columbite magnesium metaniobate by a hybrid's calculation of manganese's light (HSE06 ΔSCF on r²SCAN+U's structure, scaled to measurement) -> energy of Mn²⁺'s emission 1.728 eV
TiYN in Cmcm by DFT-r2SCAN -> density 5.16 g/cm³, energy above competing phases 177 meV/atom, cohesive energy 5.74 eV/atom
Ga4Cu4Hf3 in Immm by DFT-r2SCAN -> states at the Fermi level 0.29 per eV per atom
SnCSi in P-3m1 by MACE-MPA-0 (machine-learned potential) -> shear modulus (Hill average) 35.69 GPa, Young's modulus (Hill average) 96.16 GPa, elastic constant C11 165.6 GPa, elastic constant C12 89.44 GPa, elastic constant C13 60.62 GPa, elastic constant C33 190.3 GPa
3R-molybdenum(IV) telluride in R3m, tellurium interstitial (Te(i)) by DFT-HSE06 -> transition level above valence band (0/-1) 0.89 eV, transition level below conduction band (0/-1) 0.36 eV
HgMg2ZnSeTe3 in Amm2 by DFT-PBEsol -> lowest optical phonon at the zone centre (negative if imaginary) 17.44 cm⁻¹
EuGe15SiTe31 in P1 by r²SCAN+rVV10 -> volume 33.4 Å³/atom
HfAg2Br5I in I4mm by M11 -> calculated band gap 7.44 eV
L12 Rh3Nb, -3% biaxial (111) strain at constant perpendicular cell length by HISS -> lowest optical phonon at the zone centre (negative if imaginary) 168.3 cm⁻¹
monoclinic germanium monoarsenide by r²SCAN+rVV10 -> lattice thermal conductivity along a at 300 K by the Boltzmann equation in r2SCAN 4.97 W/(m K), lattice thermal conductivity along b at 300 K by the Boltzmann equation in r2SCAN 29.38 W/(m K), lattice thermal conductivity along c at 300 K by the Boltzmann equation in r2SCAN 6.52 W/(m K), free path beyond which half of the heat is carried at 300 K by the Boltzmann equation in r2SCAN 86.9 nm, mean lattice thermal conductivity with one isotope of each element at 300 K by the Boltzmann equation in r2SCAN 15.11 W/(m K), share of the heat-carrying phonons' scattering that is by four-phonon collisions at 300 K by the Boltzmann equation in r2SCAN 7.0 %
PuFeSrO6 in P-31c by r²SCAN+U -> site moments (Fe) 3.96 μB, site moments (Pu) 1.29 μB
AlAu in P2_13 by DFT-r2SCAN -> density 11.24 g/cm³, mean distance to the nearest neighbour 2.606 Å, lattice constant a 5.096 Å, mean distance from the Au site to its 13 nearest neighbours 2.944 Å; vs experiment: AlAu (distorted MnP (B31) type, P21/m): density = 11 g/cm³ (X-ray density, Guinier X-ray diffraction)
chalcopyrite magnesium germanium diphosphide, magnesium on the germanium site (Mg(Ge)) by r²SCAN with HSE06 band edges (remark: further charges may be stable) -> unpaired electrons (charge -1) 1, unpaired electrons (charge -2) 0.00
CuRh2Mg in P4/mmm by DFT-r2SCAN -> interband ε2 (3 eV) 13, interband ε2 (5 eV) 5.3
cubic KCl(110) on top of tetragonal ZrO2(100) by r²SCAN+rVV10 with HSE06 band edges -> valence offset (film less substrate) -0.849 eV, conduction offset (film less substrate) 0.0530 eV
CdCuCsO2 in P2/c by DFT-r2SCAN -> electron mass (at 13° from [10−1]) 0.68 m_e, electron mass (at 11° from [101]) 0.75 m_e, electron mass (along b) 1.7 m_e